Calculated properties

* orthorhombic Sr2PO3N (space group Pnma): DFT-r2SCAN incompressibility 88 GPa
* rhombohedral Sb2TeS2 (space group R-3m): DFT-HSE06 computed electronic band gap 1.2 eV
* monoclinic Ga2Si2O7 (space group P21/c), point defect Si_Ga: r2SCAN with HSE06 band edges (remark: further charges may be stable) number of singly occupied orbitals in the +1 charge state 0.00, number of singly occupied orbitals in the 0 charge state 1
* cubic TaCo2 (space group Fd-3m), [111] axis strained by -4.5%, remaining dimensions unchanged: DFT-HSE06 computed electronic band gap 0.0 eV
* rhombohedral ordered K0.5Na0.5SrBr3 (space group R3): DFT-r2SCAN lowest zone-center optical phonon frequency (negative if imaginary) 44.65 cm^-1
* cubic ZrCu3S4 (space group P-43m), constrained to the TiCu3S4 lattice: DFT-HSE06 computed electronic band gap 0.0 eV
* hexagonal CsIrTe2 (space group P63/mmc): PET-MAD-S 1.6 (machine-learned potential) lowest zone-center optical phonon frequency (negative if imaginary) 24.20 cm^-1
* orthorhombic Sn4OF6 (space group P212121): DFT-r2SCAN refractive index n_a (E ∥ a) 1.845, refractive index for polarisation parallel to the b-axis 1.847, index of refraction for c-polarized light 1.857
* orthorhombic Cu3TaTe2S2 (space group Cmm2): DFT-HSE06 electronic part of the relative permittivity (ε_el) 6.51, RI 2.55, birefringence δ 0.181, sub-bandgap reflectance 0.191, electronic polarizability 29.1 Å³ per formula unit
* cubic Rh2ZnGa (space group Fm-3m): DFT-r2SCAN interband ε_2 at 0.5 eV 12, interband ε_2 at 0.75 eV 12, interband ε_2 at 1 eV 14, interband ε_2 at 1.25 eV 14, interband ε_2 at 1.5 eV 15, interband ε_2 at 2 eV 16
* orthorhombic TbMn4Si2 (space group Cmmm): DFT-r2SCAN (remark: 4f moments left out) total magnetic moment per atom 0.0 Bohr magnetons per atom
* monoclinic Y5Mo2S12 (space group C2/m): BEEF-vdW computed electronic band gap 0.0 eV
* Fd-3m La2Zr2O7(110) on F-43m ScNiBi(110): r2SCAN+rVV10 ideal work of separation (W_sep) 0.899 J m-2, shortest interfacial contact distance 2.00 Å, interfacial dipole shift -1.39 eV
* cubic PbF2 (lead fluoride) (space group Fm-3m): DFT-HSE06 computed electronic band gap 5.7 eV; vs measured: band gap = 5.84 eV (298 K, reflectance)
* orthorhombic ZnBeSe2 (space group Pmn21), n-type carriers: HSE06+SOC maximum S²σ/τ at 300 K 23 ×10¹⁰ W/(m K² s), maximum S²σ/τ at 600 K 63 ×10¹⁰ W/(m K² s), maximum S²σ/τ at 900 K 110 ×10¹⁰ W/(m K² s)
* triclinic Y2CuGe4O12 (space group P-1), calculated at 600 K: DFT-r2SCAN κ_ph 2.2 W/m·K, k_L (no isotope scattering) 2.2 W/m·K, lattice thermal conductivity κ_L for 100 nm grains 1.9 W/m·K, lattice thermal diffusivity 0.77 mm²/s, isochoric heat capacity per unit volume 2.85 MJ/(m³ K), anharmonic phonon line width in % of frequency (heat-capacity-weighted average) 4.9
* rhombohedral BaYSe2 (space group R-3m): r2SCAN+rVV10 mean atomic volume 29 Å^3/atom
* trigonal Cu2HfP2 (space group P-3m1), under an applied pressure of 4 GPa: DFT-PBEsol (remark: without LO-TO splitting) top zone-centre optical mode 371 cm^-1
* Pb3HgSe2Te2 (space group R3m): DFT (LDA) mean atomic volume 29 Å^3/atom
* Ga4Se3S (space group C2/m), sheet, 3 layers: rVV10 cleavage energy 0.3 J m-2
* orthorhombic Mn5Hg (space group Cmmm): MACE-MPA-0 (machine-learned potential) Voigt–Reuss–Hill shear modulus 58.59 GPa, VRH Young's modulus 149.0 GPa, Poisson's ratio (Voigt–Reuss–Hill average) 0.272, aggregate compressional wave velocity V_P 4.358 km s⁻¹, v_t (polycrystal) 2.439 km s⁻¹, elastic Debye temperature θ_D 340.7 K
* hexagonal SrPtNi4 (space group P-6m2): DFT (LDA) total magnetic moment per atom 0.2 Bohr magnetons per atom
* tetragonal SrAu4Al2 (space group I4/mmm): DFT-r2SCAN strontium electric field gradient (V_zz) 1.63 ×10²¹ V/m², asymmetry parameter of the electric field gradient at Sr 0.00, Sr quadrupolar coupling magnitude 12.0 MHz, highest-frequency Sr NQR line 2.00 MHz, aluminum electric field gradient (V_zz) -0.42 ×10²¹ V/m², asymmetry parameter of the electric field gradient at Al 0.00
* BiIn2AlSe6 (space group C2/c): r2SCAN+rVV10 computed min. direct gap (incl. SOC) 1.39 eV